Pnma K2SO4(100) on R-3m Sb2Te3(0001) / r2SCAN+rVV10 / separation work: 0.156 J/m2 / smallest cross-interface atomic separation: 3.23 angstrom / dipole potential step across the interface: -0.294 eV
NbTi3C2N2 (space group I4/mmm) / r2SCAN+D3(BJ) / average DOS within approximately ±0.2 eV of the Fermi level: 0.337 states/eV per atom
LaPdCuGe2 (space group I-4m2) / r2SCAN meta-GGA / lanthanum 5d density of states at the Fermi energy per eV per lanthanum atom: 0.53 / lanthanum 4f density of states at the Fermi energy per eV per lanthanum atom: 0.082 / palladium 4d density of states at the Fermi energy per eV per palladium atom: 0.23 / copper 3d density of states at the Fermi energy per eV per copper atom: 0.12 / germanium 4s density of states at the Fermi energy per eV per germanium atom: 0.040 / germanium 4p density of states at the Fermi energy per eV per germanium atom: 0.31
Mn3Sn (space group P63/mmc) / r2SCAN0 / μ_spin(Mn): 4.52 Bohr magnetons [experiment: ordered moment = 2.54 μB (single crystal, for Mn, single-crystal neutron diffraction at 300 K)]
junction between In0.5Ga0.5P and AlAs, (001) orientation, at the in-plane lattice constant of GaAs / HSE06 with spin–orbit coupling / band offset CBM(AlAs) − CBM(In0.5Ga0.5P): -0.0532 eV / band offset VBM(In0.5Ga0.5P) − VBM(AlAs): 0.0846 eV / computed bandgap of In0.5Ga0.5P: 1.94 eV / computed bandgap of AlAs: 1.97 eV
Cs2PbO2 (space group No. 2) / r2SCAN+rVV10 / computed direct band gap with SOC: 2.08 eV
BaSrY2O5 (space group No. 2), P-1 order with 0% unlike pairs / HSE06 hybrid DFT / density: 5.369 g/cc / average nearest-neighbor distance ⟨d_NN⟩: 2.318 angstrom / length of lattice vector a: 6.456 angstrom / b: 6.511 angstrom / lattice constant c: 8.190 angstrom
Mg4N2Se (space group No. 63) / DFT (PBEsol) / enthalpy of formation: -0.86 eV atom⁻¹
KF(100)/Lu2O3(100) / r2SCAN+rVV10 / separation work: 1.08 J/m2 / smallest cross-interface atomic separation: 2.09 angstrom / dipole potential step across the interface: -1.01 eV
La3CuGe3 (space group No. 44) / r2SCAN meta-GGA / average DOS within approximately ±0.2 eV of the Fermi level: 0.785 states/eV per atom
CdZnTe2 (space group No. 156) / r2SCAN and r2SCAN+rVV10 / high-frequency dielectric constant ε_∞: 7.53 / ionic dielectric constant ε_ion: 2.70 / n: 2.74 / birefringence Δn: 0.045 / R (below E_g): 0.217 / α_e: 20.5 Å³ per formula unit
Al5P2As2Bi (space group R3m), -1.5% biaxial strain in the (0001) plane / PET-OMAD-S (machine-learned potential) / minimum optical phonon frequency ω_min at the Γ point (imaginary modes negative): 34.98 1/cm
rutile SnO2 (space group P42/mnm), F on O's site next to a vacancy of O / r2SCAN meta-GGA / relative energy of the most stable configuration found at 4.12 Å separation (q = +3, closest pair set to zero): 0.35 eV / relative energy of the most stable configuration found at 4.13 Å separation (q = +3, closest pair set to zero): 0.47 eV / relative energy of the most stable configuration found at 4.71 Å separation (q = +3, closest pair set to zero): -0.02 eV / relative energy of the most stable configuration found at 4.76 Å separation (q = +3, closest pair set to zero): -0.12 eV
Sr2MgPtO6 (space group R-3) / r2SCAN meta-GGA / mean-field ordering temperature: 176 K / paramagnetic Curie temperature θ_p: 176 K / magnon bandwidth: 103 meV
RhPdGe2 (space group No. 26) / r2SCAN meta-GGA / density of states at the Fermi level: 0.30 per eV per atom
AgIr4S8 (space group No. 12) / r2SCAN meta-GGA / enthalpy of formation: -0.48 eV atom⁻¹
FePt(001)/MgGeAs2(001) / r2SCAN+rVV10 / smallest cross-interface atomic separation: 2.36 angstrom / dipole potential step across the interface: -0.75 eV
KAcNb6Cl18 (space group No. 146) / r2SCAN+rVV10 / VBM-referenced center of mass of the occupied Nb 4d partial DOS: -3.20 eV / electron occupation of the 3p subshell per chlorine atom: 5.3 / VBM-referenced center of mass of the occupied Cl 3p partial DOS: -4.36 eV
BaAg4Zn2 (space group No. 139) / r2SCAN meta-GGA / ε′(633 nm): -9.7 / imaginary part of the dielectric function at 633 nm: 21
BaAu5Ga3 (space group No. 63) / r2SCAN meta-GGA / mean Ba Bader volume: 27.1 Å3 / mean Au Bader volume: 23.4 Å3 / mean Ga Bader volume: 14.8 Å3
LaNi2(111)/SrSn(010) / r2SCAN+rVV10 / separation work: 1.23 J/m2 / smallest cross-interface atomic separation: 2.73 angstrom
Li3YBi2 (space group No. 164) / r2SCAN meta-GGA / electric field gradient (EFG) V_zz at yttrium nuclei: -1.31 ×10²¹ V/m² / η of the EFG at Y: 0.00 / electric field gradient (EFG) V_zz at bismuth nuclei: 1.45 ×10²¹ V/m² / η of the EFG at Bi: 0.00 / magnitude of e²qQ/h at the Bi site: 14.8 MHz / highest NQR transition frequency for Bi: 2.47 MHz
OsAs2(010)/Ca2Al2O5(110) junction / r2SCAN+rVV10 with HSE06 band edges / band offset VBM(OsAs2) − VBM(Ca2Al2O5): 0.46 eV / band offset CBM(OsAs2) − CBM(Ca2Al2O5): -3.58 eV
Rb2KZnF6 (space group I4/m) / r2SCAN meta-GGA / magnetic polarization J: 0.068 T / Fermi-level spin polarization: -100 %
Cu2HgSnTe4 (space group No. 121) / DFT-LDA (remark: doubtful: it includes the strain energy of another functional's geometry) / enthalpy of formation: -0.10 eV atom⁻¹
Ca2AlTaO6 (space group No. 12) / r2SCAN meta-GGA / hull distance: 9 meV/atom / energy of cohesion: 6.63 eV atom⁻¹ / density: 5.75 g/cc / formation energy per atom including spin-orbit coupling: -3.355 eV atom⁻¹
spinel ZnCr2O4 / DFT (PBEsol) / μ_spin(Cr): 2.28 Bohr magnetons
Mn2Cl2BrI (space group Cm), spins parallel / HSE06 hybrid DFT / maximum local spin moment: 4.580 Bohr magnetons
Tl3La2PmS6 (space group No. 12) / r2SCAN+rVV10 / m_e* at 2° from a: 1.0 m_e / electron effective mass m_e* along the b direction: 1.3 m_e / effective mass of electrons at an angle of 2° to the normal of the ab plane: 3.2 m_e
Sn6SbTe3Se2 (space group C2/m) / r2SCAN+rVV10 / ω_p: 3.47 eV / √⟨v_F²⟩: 6.41 ×10⁵ m/s / λ × ρ_0: 28.8 ×10⁻¹⁶ Ω m² / minimum unscreened plasma frequency: 3.29 eV / maximum plasma frequency: 3.75 eV / product of resistivity and electron mean free path along the most favourable axis: 25.6 ×10⁻¹⁶ Ω m²
(11-20) Fe6ZnAlC2 surface (space group No. 166) / r2SCAN meta-GGA / work function Φ: 4.39 eV
Na3InZrSiO4(PO4)2 (space group No. 9) / HSE06 hybrid DFT / computed E_g: 5.78 eV